{"compound": "TaNb4Sb4", "space_group": "I4/m", "method": "r2SCAN", "elastic stiffness C11 [GPa]": 148, "elastic stiffness C12 [GPa]": 102, "elastic stiffness C13 [GPa]": 63.1, "elastic stiffness C33 [GPa]": 169, "elastic stiffness C44 [GPa]": 81.2, "elastic stiffness C66 [GPa]": 73.9}
{"compound": "niobium oxide (Nb2O5)", "space_group": "C2/m", "method": "HSE06+BSE", "remark": "doubtful: a label or description may not fit the structure that was computed", "ground-state direct-exciton binding energy [eV]": 0.660}
{"compound": "L12 Ni3Pt", "space_group": "Pm-3m", "system": "neutral Ni vacancy, Ni-rich", "method": "r2SCAN", "formation energy [eV]": 1.27}
{"compound": "potassium barium magnesium phosphide (K2BaMgP2)", "space_group": "P-4m2", "method": "mBJ", "direction-averaged hole mass m_h (harmonic mean) [m_e]": 4.787}
{"compound": "Hf2TaZn intermetallic", "space_group": "P4/mmm", "method": "r2SCAN", "colour parameter L*": 77, "CIELAB red-green coordinate a*": -1, "b*": 2, "CIELAB chroma": 2}
{"compound": "GeNb2O6", "space_group": "R3", "method": "r2SCAN", "energy separation ΔE to the next valence band [eV]": 0.36}
{"compound": "lanthanum copper gold antimonide (La2CuAu3Sb4)", "space_group": "P-4m2", "method": "PET-MAD-S 1.6 (machine-learned potential)", "formation enthalpy [eV per atom]": -0.57}
{"compound": "gallium phosphide (GaP)", "system": "vacancy on the P sublattice paired with Si at the Ga position", "method": "HSE06", "remark": "Si_Ga–v_P can rearrange into a lower defect; shallow levels aren't counted", "maximum stable charge [e]": 2, "lowest stable q [e]": -1}
{"compound": "TaFeCoPt intermetallic", "space_group": "Pmmm", "method": "r2SCAN", "Im ε_inter at ħω = 3 eV": 30, "Im ε_inter at ħω = 5 eV": 8.8}
{"compound": "SrMn2Bi2 intermetallic", "space_group": "I4/mmm", "system": "P = 0.5 GPa", "method": "SevenNet-0 (machine-learned potential)", "remark": "doubtful: it relaxed to a cell whose proportions differ from the given one's by over 8%", "lowest Γ-point phonon frequency excluding acoustic modes (imaginary reported as negative) [cm-1]": 32.41}
{"compound": "CaCo2Ga2 intermetallic", "space_group": "P4/nmm", "method": "r2SCAN", "average Bader volume of Ca [Å³]": 13.2, "average Bader volume of Co [Å³]": 16.8, "average Bader volume of Ga [Å³]": 18.0}
{"compound": "tungsten molybdenum manganese boride (WMo2MnB4)", "space_group": "Amm2", "method": "r2SCAN", "tungsten 5d occupation number per atom": 4.8, "occupied W 5d band center relative to the Fermi level [eV]": -4.31, "molybdenum 4d occupation number per atom": 5.2, "occupied Mo 4d band center relative to the Fermi level [eV]": -3.83, "manganese 3d occupation number per atom": 5.7, "occupied Mn 3d band center relative to the Fermi level [eV]": -2.93}
{"compound": "rhombohedral BiFeO3", "method": "r2SCAN", "elastic stiffness c33 [GPa]": 154, "elastic stiffness c44 [GPa]": 34.9, "elastic stiffness c66 [GPa]": 52.2, "observed": "C44 = 40 GPa (by acoustic pump-probe spectroscopy, on a single crystal)"}
{"compound": "barium tantalum vanadium oxide (Ba3Ta2VO9)", "space_group": "P-3m1", "method": "r2SCAN+U", "mass-specific isochoric heat capacity at 298 K [J g⁻¹ K⁻¹]": 0.312}
{"compound": "FeCo2 intermetallic", "space_group": "C2/m", "system": "(001) surface, thickness t = 15.8 Å", "method": "SOGGA", "work function φ [eV]": 4.29}
{"compound": "gallium antimonide (GaSb)", "system": "interstitial H diffusion, q=-1", "method": "HSE06", "energy barrier for three-dimensional migration [eV]": 0.95}